First-principles data

trigonal InCoTeO6 (space group #149) was studied in r2SCAN and r2SCAN+U (remark: signs depend on the cell's orientation), where its lattice-mediated part of the Pockels coefficient r22 equals 0.15 pm/V and its lattice-mediated part of the Pockels coefficient r41 equals -0.19 pm/V.
Within r2SCAN+rVV10, monoclinic AgRuSb6 (space group #12) is found to have a density of states at the Fermi energy of 0.44 per eV per atom.
Within DFT-HSE06, tetragonal CoLaSrO4 (space group #107) is found to have a high-frequency dielectric constant of 4.96, a refraction index of 2.23, an optical birefringence of 0.032, a sub-bandgap reflectance of 0.145 and an electronic polarizability of 12.1 Å³ per formula unit.
Within DFT-r2SCAN, orthorhombic InBiO3 (space group #62) is found to have an a-axis lattice constant of 6.038 Å, a b-axis lattice constant of 8.126 Å, a cell length c of 5.600 Å, a ρ of 8.988 g/cm³, a mean NN distance of 2.182 Å and a Bi–neighbour distance averaged over the 3 closest atoms of 2.231 Å. As measured, it has a = 5.955, b = 8.386, c = 5.602 Å (diffraction, on the paper's own axes).
Within DFT-r2SCAN, monoclinic TiC2O6 (space group #14) is found to have a Bader partial charge averaged over Ti sites of 2.45 e, a Bader partial charge averaged over C sites of 2.44 e and a Bader partial charge averaged over O sites of -1.22 e.
the monoclinic Sn3Se4(001) surface (space group #12) (half a plane of Sn termination above Se) was studied in r2SCAN+rVV10, where its vacuum work function equals 4.96 eV.
Within DFT-r2SCAN, monoclinic Cd2SeO6H2 (space group #15) is found to have an energy above the ground-state hull of 0.0 meV per atom, an atomisation energy per atom of 3.50 eV/atom and a ρ of 4.85 g/cm³.
Within r2SCAN+U+rVV10, rhombohedral TiBaF6 (space group #166) is found to have a minimum eigenvalue of the hole effective-mass tensor of 2.38 m0, a highest hole effective mass in any crystal direction of 10.53 m0, a splitting between the spin-up and spin-down valence band maxima of 0.00 eV and a splitting between the top two valence bands at the VBM of 0.47 eV.
Within DFT-r2SCAN, monoclinic Mg2MoO7Se (space group #4) is found to have a Mo 4d orbital occupancy per atom of 3.4, a barycentre of the filled part of the Mo 4d band referenced to the valence band edge E_v of -3.79 eV, a Se 4p orbital occupancy per atom of 2.1, a barycentre of the filled part of the Se 4p band referenced to the valence band edge E_v of -4.60 eV, an O 2p orbital occupancy per atom of 5.0 and a barycentre of the filled part of the O 2p band referenced to the valence band edge E_v of -2.26 eV.
the orthorhombic CaCN2(100) surface (space group #62) (N termination above Ca, from the bulk band edges) was studied in DFT-r2SCAN, where its surface electron affinity χ equals 0.66 eV.
melt-quenched amorphous silicon calcium oxynitride (Ca/(Si+Ca) = 0.32, N/(N+O) = 0.23) was studied in r2SCAN+rVV10 (remark: a learned potential made the glass), where its mean Z*_Ca equals 2.38 e, its mean Z*_N equals -2.15 e, its mean Z*_O equals -1.83 e and its mean Z*_Si equals 3.10 e.
trigonal Zn2SrAs2 (space group #164) was studied in DFT-r2SCAN, where its conduction-band Fröhlich electron–phonon coupling constant equals 0.427, its polaron binding energy for electrons equals 11 meV, its e⁻ polaron eff. mass equals 0.19 m0, its hole–LO-phonon Fröhlich coupling α_h equals 0.480, its polaron binding energy for holes equals 13 meV and its polaron effective mass m_p* (holes) equals 0.33 m0.